Crystal	Symmetry	System	Functional	Remark	Result	experiment
Y₃Ge₇ (yttrium germanide)	No. 65	biaxially strained by +3.6% in the (001) plane	PBEsol	-	D(E) averaged from about 0.2 eV below to about 0.2 eV above EF 0.410 states/eV per atom; energy difference ΔE with respect to the unstrained lattice 20.08 meV per atom; average in-plane stress (tensile positive) 4.149 GPa	-
Hf3Ir2Ga3	P-62m	-	r2SCAN	-	4p orbital population per Ga atom (occupied states) 2.3; band center ε_4p − EF of occupied Ga states -3.20 eV	-
CsTbCdSe₃ (cesium terbium cadmium selenide)	No. 63	-	r²SCAN+D4	-	mean atomic volume 31.6 Å^3/atom	volume 31.23 Å³/atom (153 K, diffraction)
Bi2CrSe4	C2/m	-	HSE06	-	calculated band gap 0.45 eV	-
Au-Ga compound Au₇Ga₃	No. 186	-	r2SCAN	-	mean atomic volume 17.9 Å^3/atom	-
C4H4N4O2	P21/c	-	r²SCAN+rVV10	-	mean atomic volume 9.8 Å^3/atom	-
Rh-Zn-In compound Rh₂ZnIn	No. 123	-	r2SCAN	metallic, and in good metals electrons carry most of the heat	Wiedemann–Franz electronic thermal conductivity at 300 K 190 W/mK; bulk modulus divided by modulus of rigidity 2.25; P-wave velocity VP 5.21 km s⁻¹; transverse sound velocity 2.75 km s⁻¹; mean sound velocity vm 3.08 km s⁻¹; ΘD 373 K; κL,min 0.99 W/mK	-
wolframite-type GaTaO4	P2/c	O 1s core level, reference: IrO2, in space group 136	r2SCAN	-	binding energy with respect to the top of the valence band 528.08 eV; core-level shift -1.92 eV; initial-state CLS -3.50 eV; core-level shift due to final-state effects 1.58 eV	-
amorphous Zr55Y45 oxide	-	-	r²SCAN+rVV10	a learned potential made the glass; this method failed its lab check; its conductivities tend to be low	κAF at 100 K 0.489 W/mK; κAF at 150 K 0.686 W/mK; κAF at 200 K 0.822 W/mK; κAF at 250 K 0.913 W/mK; κAF at 400 K 1.05 W/mK; κAF at 500 K 1.09 W/mK	-
P4/nmm SnO(001) on F-43m CdS(100)	-	-	r²SCAN+rVV10 with HSE06 band edges	-	VBM of SnO relative to CdS 1.01 eV; CBM of SnO relative to CdS -0.858 eV	-
Ca₂BiScO₆ (calcium bismuth scandium oxide)	No. 14	-	AMSET without the carriers' screening of phonons (r²SCAN's bands fitted to HSE06's, with spin-orbit coupling)	-	Fröhlich scattering fraction for electrons in the impurity-free crystal at 900 K 98 %; AMSET peak σS² along the most favourable axis divided by σS² along the least favourable axis at equal n-type doping and 900 K 1.2; maximum n-type power factor along the best axis at 900 K (AMSET) 3.9 μW/(cm K²); electron conductivity σn at 900 K (10¹⁹ electrons/cm³, AMSET) 4 S/cm; electron mobility at n = 10¹⁹ cm⁻³ and 900 K (AMSET) 3 cm² V⁻¹ s⁻¹	-
Cs₄PoSe	No. 123	-	r²SCAN+rVV10	-	mean atomic volume 54.6 Å^3/atom	-